Calculated properties

Crystal; Space group; System; Functional; Result; experimental value
LiNbO3; Pnma; -; r2SCAN meta-GGA; "Nb quadrupolar coupling magnitude 10.5 MHz; highest Nb NQR frequency 1.71 MHz"; LiNbO3 (R3c): quadrupole coupling 22.02 MHz (for Nb, for ⁹³Nb)
tetragonal scheelite BiVO4; -; Si dopant on a vanadium site; HSE06 hybrid DFT; "(1+/1−) level relative to the valence band maximum 0.62 eV; (1+/1−) level's depth below the conduction band minimum 2.67 eV"; -
K2CuF4; Cmce; -; HSE06 hybrid DFT; calculated VBM–CBM gap 4.64 eV; -
tetragonal BaSr2CaPd; P4/mmm; -; HSE06 hybrid DFT; calculated VBM–CBM gap 0.00 eV; -
Hf2CuGe4; Cmcm; -; r2SCAN meta-GGA; "average Bader volume of Hf 14.1 Å3; average Bader volume of Cu 12.6 Å3; average Bader volume of Ge 19.2 Å3"; -
triclinic C20H10CoN12; P-1; -; r2SCAN+rVV10; "AFM ordering temperature (T_N) 1.1 K; magnetic ordering temperature in the mean-field approximation 8.2 K; Curie–Weiss temperature -8.2 K; magnon band width 1.4 meV; maximum spin-wave velocity 1.5 km/s"; -
rhombohedral Cs8H3Br4Cl; R-3m; -; r2SCAN+rVV10; "V_zz at the H nucleus -0.014 ×10²¹ V/m²; η_Q(H) 0.37; H quadrupolar coupling magnitude 0.0010 MHz; highest H NQR frequency 0.0008 MHz; V_zz at the Cl nucleus -0.34 ×10²¹ V/m²; η_Q(Cl) 0.00"; -
C4H5AgN2; P21/c; -; r2SCAN+rVV10; "DOS effective mass m_d* of the conduction band 3.9 m_e; effective conduction band density of states (300 K) 2e+20 cm^-3; energy separation to the next conduction band 0.00 eV; hole effective mass m_h* 3.1 m_e; hole DOS effective mass 3.5 m_e; valence band effective density of states N_v at room temperature 1.6e+20 cm^-3"; -
hexagonal Dy5Pb3N; P63/mcm; -; r2SCAN+rVV10; "calculated density 10.83 g cm⁻³; energy relative to competing phases 1 meV/atom; DOS at E_F 0.23 per eV per atom"; -
La2Rh2Pd4B; P4/mmm; -; r2SCAN meta-GGA; "V_zz at the La nucleus 1.27 ×10²¹ V/m²; η_Q(La) 0.00; La quadrupolar coupling magnitude 6.32 MHz; highest La NQR frequency 1.35 MHz; V_zz at the Rh nucleus -6.14 ×10²¹ V/m²; η_Q(Rh) 0.15"; -
orthorhombic NiCuAl; Pnma; -; r2SCAN meta-GGA; "real permittivity ε′ at 633 nm -5.7; absorptive part ε_2 of the complex permittivity for 633 nm light 16"; -
trigonal InSnO3; P-31m; -; WC; calculated lowest direct band-gap energy E_dir 1.098 eV; -